{"formula": "tetragonal BaTiO3", "case": "(001) plane strained biaxially by -3.6%, remaining dimensions unchanged", "measured": "unstrained BaTiO3 (P4mm): band gap 3.2 eV", "xc": "GGA-PBEsol", "computed VBM–CBM gap [eV]": 1.88}
{"formula": "SrBiO2I", "sg": "Cmcm", "case": "temperature: 300", "xc": "self-consistent phonons (a learned potential corrected by r2SCAN, on DFT's structure as the potential relaxed it when warm)", "static frequency of the softest supercell mode at room temperature from SCPH with an r2SCAN-corrected MLIP [cm⁻¹]": 16, "lowest static phonon frequency among unit-cell-doubling modes at room temperature from SCPH using an r²SCAN-corrected interatomic potential [cm⁻¹]": 26, "static frequency of the lowest-lying zone-centre optic mode at room temperature by SCPH with an interatomic potential corrected to the r2SCAN level [cm⁻¹]": 52, "static frequency of the lowest zone-center optical phonon, if polar, at room temperature (SCPH, r2SCAN-corrected potential) [cm⁻¹]": 52, "anharmonicity measure σ at room temperature from SCPH with an r2SCAN-corrected potential": 0.24, "vibrational free energy F_vib at room temperature (SCPH, r²SCAN-corrected ML potential) [meV/atom]": -18.1}
{"formula": "Na4Sn3S8", "sg": "P-4", "xc": "HSE06 hybrid DFT", "computed Eg (direct) [eV]": 2.99}
{"formula": "CrVO4", "sg": "#65", "xc": "r2SCAN meta-GGA", "magnetic moment per atom [μB per atom]": 0.50}
{"formula": "KCu4S3", "sg": "#123", "measured": "resistivity 244 μΩ cm (polycrystal, 298 K, conductivity, pressed pellet)", "xc": "r2SCAN meta-GGA", "electrical resistivity at 300 K [micro-ohm cm]": 82.5}
{"formula": "matlockite-type SrFCl", "sg": "#129", "measured": "C33 76.8 GPa (ultrasonic and Brillouin scattering), C44 28.7 GPa (ultrasonic and Brillouin scattering)", "xc": "GGA-PBEsol", "C33 [GPa]": 78.68, "C44 [GPa]": 27.92, "νH": 0.290, "polycrystalline P-wave velocity [km/s]": 4.715, "transverse acoustic velocity vT in polycrystalline form [km/s]": 2.564, "θD from elastic constants [K]": 317.5}
{"formula": "SbOCl", "sg": "#62", "xc": "r2SCAN+rVV10", "magnetic moment per atom [μB per atom]": 0.00}
{"formula": "Sr2NiRuO6", "sg": "#87", "xc": "r2SCAN+U", "calculated density [g cm⁻³]": 5.96, "D(EF) [per eV per atom]": 0.48}
{"formula": "Hg3Te2Br2", "sg": "#199", "xc": "r2SCAN+rVV10", "dn_avg/dP [10⁻³ per GPa]": 78.39, "maximum acousto-optic figure of merit M2 for longitudinal waves [10⁻¹⁵ s³/kg]": 638.7, "maximum Brillouin figure of merit n⁷p²/(ρv) [10⁻⁹ m² s/kg]": 3303.3}
{"formula": "BaLa2Sn3O10", "sg": "P4/mmm", "xc": "a calculation of effective masses (r2SCAN on HSE06's structure, without spin-orbit coupling)", "average hole effective mass [m₀]": 4.32, "DOS effective mass of electrons mde [m₀]": 0.29, "lightest principal electron mass [m₀]": 0.29, "maximum directional electron effective mass [m₀]": 0.32, "energy separation to the next conduction band at the CBM [eV]": 1.13, "valence-band DOS effective mass [m₀]": 12.58}
{"formula": "SrPdSi", "sg": "#198", "xc": "r2SCAN meta-GGA", "elastic shear modulus [GPa]": 25, "Young's modulus [GPa]": 67}
{"formula": "MoSi2-type Ti2Pd", "sg": "I4/mmm", "case": "-0.75% biaxial strain in the (001) plane", "xc": "GGA-PBEsol", "ab-plane ρ × λ [10⁻¹⁶ Ω m²]": 10.33, "ρλ along the c-axis [10⁻¹⁶ Ω m²]": 12.82, "strain energy per atom [meV/atom]": 1.088, "mean in-plane normal stress in the tension-positive convention [GPa]": -1.319}
{"formula": "β-LiAl", "xc": "PET-OMAD-S (machine-learned potential)", "Hill-averaged shear modulus GH [GPa]": 32.25, "modulus of elasticity (Hill average) [GPa]": 78.74, "C11 [GPa]": 68.52, "C12 [GPa]": 36.21, "C44 [GPa]": 51.08, "νH": 0.221}
{"formula": "YNiMn2O6", "sg": "#71", "case": "transition: Curie", "xc": "PBE force theorem", "Curie–Weiss temperature from the magnetic force theorem [K]": -91}
{"formula": "CsCrS2", "sg": "#166", "xc": "GGA-PBE", "volume [Å³ per atom]": 23.3}
{"formula": "GeF4", "sg": "#217", "xc": "rev-vdW-DF2", "computed Eg (direct) [eV]": 5.73}
{"formula": "In2GaSe2S", "sg": "#8", "case": "2D slab, 2 monolayers", "xc": "MACE-MPA-0+D3(BJ) (machine-learned potential)", "cleavage energy [J/m²]": 0.28}
{"formula": "La2O2Se", "sg": "I4/mmm", "xc": "r2SCAN meta-GGA", "ε∞": 5.54, "lowest optical phonon frequency ω_opt(Γ) [cm⁻¹]": 72, "highest Γ-point phonon frequency including LO–TO splitting [cm⁻¹]": 549}
{"formula": "rhombohedral Al4C3", "sg": "R-3m", "case": "+2.4% uniaxial strain along [0001]", "measured": "unstrained Al4C3 (R-3m): volume 11.42 Å³/atom (diffraction)", "xc": "r2SCAN meta-GGA", "volume [Å³ per atom]": 11.6}
{"formula": "Hg2As3Cl", "sg": "#15", "xc": "r2SCAN+rVV10", "static relative permittivity": 20.4}
{"formula": "wurtzite ZnO", "sg": "P63mc", "measured": "electron mass 0.24 m_e (298 K)", "xc": "PW91", "effective mass of electrons [m₀]": 0.15}
{"formula": "Cs4NiPdO4", "sg": "#12", "xc": "r2SCAN+rVV10", "magnetic moment per atom [μB per atom]": 0.00}
{"formula": "RhIrBeSi", "sg": "#216", "xc": "GGA-PBEsol", "volume [Å³ per atom]": 11.6}
{"formula": "Li2LaSbTe4", "sg": "#5", "xc": "r2SCAN with spin-orbit coupling", "r2SCAN spin splitting at the valence band maximum [meV]": 161, "r2SCAN Rashba coefficient αR at the valence band maximum [eV Å]": 1.25, "fraction of the valence-band-edge spin texture along a single axis (r2SCAN) [%]": 88, "r2SCAN overall share of valence-band-edge spins along a single axis [%]": 87, "CBM spin splitting (r2SCAN) [meV]": 100}